First-principles data

Co3Pd5 [P4/mmm, #123] was studied in r²SCAN, where its formation energy per atom equals 0.00 eV/atom.

Within mBEEF, C24H14N2O2Te2 [P21/c, #14] (remark: doubtful: it includes the strain energy of another functional's geometry) is found to have a formation energy per atom of -0.04 eV/atom.

Within r2SCAN+D3(BJ)-ATM, KSrRhH6 [F-43m, #216] is found to have a formation energy per atom of -0.59 eV/atom.

Within r²SCAN, Sc2Hf7N10 [P-1, #2] is found to have a formation energy per atom of -2.01 eV/atom.

A substitutionally disordered alloy of Sn(S0.7405Te0.2595)2 [P-3m1, #164] was studied in r2SCAN+rVV10, where its formation energy per atom equals -0.39 eV/atom.

Ba2LuAgO4 [P4/mmm, #123] was studied in GGA-PBEsol, where its formation energy per atom equals -2.51 eV/atom.

LuSc3In2N6 [P3m1, #156] was studied in GGA-PBEsol, where its formation energy per atom equals -1.28 eV/atom.

Li3RuCl8 [C222, #21] was studied in r²SCAN, where its formation energy per atom equals -1.31 eV/atom.

Within r²SCAN, ScZrNiZn [F-43m] is found to have a formation energy per atom of -0.32 eV/atom.

Sr2CoWO6 (strontium cobalt tungstate) [P-1, #2] was studied in r2SCAN+U, where its formation energy per atom equals -2.63 eV/atom.

CaPd7 [P63/mmc] was studied in r²SCAN, where its formation energy per atom equals -0.27 eV/atom.

C15 HfFe2 was studied in r²SCAN, where its formation energy per atom equals -0.26 eV/atom.

Within r²SCAN, Ba2Mg4SnGe3 [P-4m2, #115] is found to have a formation energy per atom of -0.53 eV/atom.

BaRh2SnO6 [Cmcm, #63] was studied in HSE06, where its formation energy per atom equals -1.62 eV/atom.

Within r²SCAN, CaLaC [C2/m, #12] is found to have a formation energy per atom of -0.18 eV/atom.

HfMn2 [R-3m] was studied in r²SCAN, where its formation energy per atom equals -0.15 eV/atom. Experimentally, HfMn2 (P63/mmc) has a formation enthalpy of -60.9 kJ/mol (powder, high-temperature direct synthesis calorimetry).

Within HSE06, VSnO4 [I41md, #109] is found to have a formation energy per atom of -2.09 eV/atom.

Hg4PoTe3 [P3121, #152] was studied in r2SCAN+rVV10, where its formation energy per atom equals -0.12 eV/atom.

CaLaSe2 [R-3m, #166] was studied in rVV10, where its formation energy per atom equals -1.98 eV/atom.

Rb2CaYbBi2 [P-4m2] was studied in r2SCAN+rVV10, where its formation energy per atom equals -0.84 eV/atom.

CsIn2SbAs [Pmmn, #59] was studied in r2SCAN+rVV10, where its formation energy per atom equals -0.42 eV/atom.

VRu4Ge3 [I4/mmm, #139] was studied in GGA-PBEsol, where its formation energy per atom equals -0.31 eV/atom.

Within HSE06, MoTiGaC [P-3m1] (remark: doubtful: it includes the strain energy of another functional's geometry) is found to have a formation energy per atom of -0.56 eV/atom.

Cs2K2OBr2 [I4/mmm, #139] was studied in SCAN, where its formation energy per atom equals -1.75 eV/atom.